Calculated properties

Calculations on Mg2GeO4 [Fd-3m] with harmonic phonons in HSE06 (as a correction to r²SCAN's) yield a vibrational entropy at 298 K (HSE06) of 96.6 J/(mol K), a HSE06 harmonic constant-volume heat capacity C<sub>V</sub> at 298 K of 123.2 J/(mol K), an upper edge divided by lower edge of the lowest-frequency gap in the HSE06 phonon spectrum (set to 1 without a gap) of 1.19, a HSE06 highest zone-center phonon frequency without the non-analytical correction of 783 cm^-1, a HSE06 most negative phonon frequency (0 if no imaginary modes) of 0 cm^-1 and a lowest HSE06 optical phonon frequency at Γ (negative if imaginary) of 211 cm^-1. In the lab, it shows a highest zone-centre phonon of 777 cm⁻¹ (powder, Raman). With PET-OMAD-S (machine-learned potential), we obtain for wurtzite-derived Mg<sub>2</sub>SbN<sub>3</sub> a lowest optical phonon frequency at Γ (imaginary shown as negative) of 130.8 cm^-1, an α<sub>V</sub>/3 (300 K) of 4.933 ×10⁻⁶ K⁻¹, a Grüneisen parameter at 300 K of 0.785, an isobaric heat capacity C<sub>p</sub> at T = 300 K of 109.92 J/(mol K) and an entropy at 298.15 K of 98.82 J/(mol K). With DFT (r2SCAN), we obtain for Ca2 P1 Pt6 [C2/m] a convex hull distance ΔE<sub>hull</sub> of 61 meV atom⁻¹, a cohesive energy per atom of 5.47 eV atom⁻¹, a density of states at the Fermi level of 0.40 per eV per atom, a band-structure Sommerfeld coefficient γ<sub>band</sub> of 8.55 mJ/(mol K²), a theoretical density of 13.57 g/cm^3 and a formation energy E<sub>f</sub> calculated with spin–orbit coupling (SOC) of -0.803 eV atom⁻¹. With DFT (r2SCAN), we obtain for Ag2Cr2USe6 [C2/m] a convex hull distance ΔE<sub>hull</sub> of 17 meV atom⁻¹, a cohesive energy per atom of 3.87 eV atom⁻¹, a density of states at the Fermi level of 0.25 per eV per atom, a band-structure Sommerfeld coefficient γ<sub>band</sub> of 6.4 mJ/(mol K²), a theoretical density of 6.86 g/cm^3 and a formation energy E<sub>f</sub> calculated with spin–orbit coupling (SOC) of -0.836 eV atom⁻¹. Calculations on AuS [C2/m] with r²SCAN+rVV10 yield a vib. entropy (50 K) of 13.8 J/(mol K), a vib. entropy (100 K) of 29.4 J/(mol K), a vib. entropy (200 K) of 53.4 J/(mol K), a vib. entropy (298 K) of 70.6 J/(mol K), a vib. entropy (600 K) of 103.8 J/(mol K) and a vib. entropy (1000 K) of 128.8 J/(mol K). Calculations on As1 Ru1 Sb1 [P2<sub>1</sub>/c] with PET-OMAD-S (machine-learned potential) yield a lowest optical phonon frequency at Γ (imaginary shown as negative) of 66.86 cm^-1, an α<sub>V</sub>/3 (300 K) of 9.065 ×10⁻⁶ K⁻¹, a Grüneisen parameter at 300 K of 1.517, an isobaric heat capacity C<sub>p</sub> at T = 300 K of 71.67 J/(mol K) and an entropy at 298.15 K of 101.31 J/(mol K). Calculations on B4 Co3 Fe4 Pd1 [Amm2] with PBEsol+DMFT yield a Sommerfeld coefficient γ of 153.4 mJ/(mol K²). Calculations on Sm3Ru [Pnma] with DFT (r2SCAN) yield a density of states at the Fermi level of 0.79 per eV per atom, a band-structure Sommerfeld coefficient γ<sub>band</sub> of 7.40 mJ/(mol K²) and a theoretical density of 8.15 g/cm^3. With DFT (r2SCAN), we obtain for A15 Nb<sub>3</sub>Sb a vib. entropy (50 K) of 8.0 J/(mol K), a vib. entropy (100 K) of 37.2 J/(mol K), a vib. entropy (200 K) of 90.0 J/(mol K), a vib. entropy (298 K) of 126.4 J/(mol K), a vib. entropy (600 K) of 194.0 J/(mol K) and a vib. entropy (1000 K) of 244.4 J/(mol K). With r²SCAN+U+rVV10, we obtain for Cl4 Li1 V1 [P-1] a vib. entropy (50 K) of 14.4 J/(mol K), a vib. entropy (100 K) of 51.0 J/(mol K), a vib. entropy (200 K) of 121.2 J/(mol K), a vib. entropy (298 K) of 172.8 J/(mol K), a vib. entropy (600 K) of 272.4 J/(mol K) and a vib. entropy (1000 K) of 347.4 J/(mol K). With r²SCAN+U, we obtain for NiAs2O4 [P42/mbc] a Cv (T = 50 K) of 23.1 J/(mol K), a Cv (T = 100 K) of 58.8 J/(mol K), a Cv (T = 200 K) of 107.8 J/(mol K), a Cv (T = 298 K) of 134.4 J/(mol K), a Cv (T = 600 K) of 161.7 J/(mol K) and a Cv (T = 1000 K) of 170.1 J/(mol K). With r²SCAN+rVV10, we obtain for melt-quenched amorphous titanium niobium gallium zirconium oxide (Nb/(Ti+Nb+Ga+Zr) = 0.17, Ga/(Ti+Nb+Ga+Zr) = 0.09, Zr/(Ti+Nb+Ga+Zr) = 0.07) (remark: a learned potential made the glass) a lattice vibrational entropy at 300 K of 2.12 k_B per atom and a zero point energy E<sub>ZP</sub> of 73.7 meV atom⁻¹. With DFT (PBEsol), we obtain for vanadium (V) [Im-3m] (started as R-3m) an α<sub>V</sub>/3 (300 K) of 8.061 ×10⁻⁶ K⁻¹, a Grüneisen parameter at 300 K of 1.536, an isobaric heat capacity C<sub>p</sub> at T = 300 K of 24.59 J/(mol K) and an entropy at 298.15 K of 29.98 J/(mol K). Experiment gives it a linear thermal expansion coefficient of 8.3 10⁻⁶/K (bcc, 273 to 373 K), a Grüneisen parameter of 1.29 (at normal volume (V/V0 = 1)), a heat capacity of 25.5 J/(mol K) (273 to 373 K) and a standard entropy of 28.9 J/(mol K) (bcc, 298 K). Calculations on Ni4B3 [Pnma] with DFT (r2SCAN) yield a Cv (T = 50 K) of 14.0 J/(mol K), a Cv (T = 100 K) of 53.9 J/(mol K), a Cv (T = 200 K) of 107.1 J/(mol K), a Cv (T = 298 K) of 135.1 J/(mol K), a Cv (T = 600 K) of 162.4 J/(mol K) and a Cv (T = 1000 K) of 170.1 J/(mol K). Measurements on Ni4B3 (phase not stated) find a heat capacity of 128.12 J/(mol K) (298 K). With DFT (r2SCAN), we obtain for Ca2 Ga3 Ir1 [P6<sub>3</sub>/mmc] a convex hull distance ΔE<sub>hull</sub> of 0.0 meV atom⁻¹, a cohesive energy per atom of 3.99 eV atom⁻¹, a density of states at the Fermi level of 0.39 per eV per atom, a band-structure Sommerfeld coefficient γ<sub>band</sub> of 5.46 mJ/(mol K²), a theoretical density of 7.07 g/cm^3 and a formation energy E<sub>f</sub> calculated with spin–orbit coupling (SOC) of -0.684 eV atom⁻¹. With PBEsol+DMFT, we obtain for Co1 Si2 Ta1 Zr1 [I-4m2] a Sommerfeld coefficient γ of 27.655 mJ/(mol K²). Calculations on Ag1 Pt4 Si3 Sr2 [P-4m2] with DFT (r2SCAN) yield a convex hull distance ΔE<sub>hull</sub> of 87 meV atom⁻¹, a cohesive energy per atom of 5.15 eV atom⁻¹, a density of states at the Fermi level of 0.47 per eV per atom, a band-structure Sommerfeld coefficient γ<sub>band</sub> of 11.0 mJ/(mol K²), a theoretical density of 9.97 g/cm^3 and a formation energy E<sub>f</sub> calculated with spin–orbit coupling (SOC) of -0.809 eV atom⁻¹. Calculations on ordered BaTe<sub>0.25</sub>Se<sub>0.75</sub> [Pmmm] with r²SCAN+rVV10 yield a Cv (T = 50 K) of 28.6 J/(mol K), a Cv (T = 100 K) of 42.6 J/(mol K), a Cv (T = 200 K) of 48.0 J/(mol K), a Cv (T = 298 K) of 49.0 J/(mol K), a Cv (T = 600 K) of 49.6 J/(mol K) and a Cv (T = 1000 K) of 49.8 J/(mol K). With DFT (r2SCAN), we obtain for Ba1 Cr1 N3 [P2<sub>1</sub>/m] a convex hull distance ΔE<sub>hull</sub> of 50 meV atom⁻¹, a cohesive energy per atom of 4.74 eV atom⁻¹, a density of states at the Fermi level of 0.11 per eV per atom, a band-structure Sommerfeld coefficient γ<sub>band</sub> of 1.35 mJ/(mol K²) and a theoretical density of 5.12 g/cm^3. Calculations on PrB2C2 [P4/mbm] with DFT (r2SCAN) yield a convex hull distance ΔE<sub>hull</sub> of 0.0 meV atom⁻¹, a density of states at the Fermi level of 0.19 per eV per atom, a band-structure Sommerfeld coefficient γ<sub>band</sub> of 2.25 mJ/(mol K²) and a theoretical density of 5.47 g/cm^3. Calculations on Co1 Mn2 Pt5 [Pbam] with DFT (r2SCAN) yield a convex hull distance ΔE<sub>hull</sub> of 19 meV atom⁻¹, a cohesive energy per atom of 5.42 eV atom⁻¹, a density of states at the Fermi level of 0.49 per eV per atom, a band-structure Sommerfeld coefficient γ<sub>band</sub> of 9.20 mJ/(mol K²), a theoretical density of 16.29 g/cm^3 and a formation energy E<sub>f</sub> calculated with spin–orbit coupling (SOC) of -0.450 eV atom⁻¹. Calculations on C3 In3 Nb4 Zr2 [C2/c] with DFT (r2SCAN) yield a convex hull distance ΔE<sub>hull</sub> of 0.0 meV atom⁻¹, a cohesive energy per atom of 6.24 eV atom⁻¹, a density of states at the Fermi level of 0.34 per eV per atom, a band-structure Sommerfeld coefficient γ<sub>band</sub> of 9.6 mJ/(mol K²) and a theoretical density of 7.83 g/cm^3. Calculations on Zn3InN3 [R3m] with PET-MAD, harmonic, at constant volume, on a structure that the potential relaxed and DFT didn't yield a constant-volume heat capacity C<sub>V</sub> at 298 K (MLIP, harmonic approximation) of 142.8 J/(mol K). With DFT (r2SCAN), we obtain for Ca3 Ge3 Zn2 [Cmcm] a convex hull distance ΔE<sub>hull</sub> of 49 meV atom⁻¹, a cohesive energy per atom of 3.21 eV atom⁻¹, a density of states at the Fermi level of 0.08 per eV per atom, a band-structure Sommerfeld coefficient γ<sub>band</sub> of 1.52 mJ/(mol K²) and a theoretical density of 4.53 g/cm^3.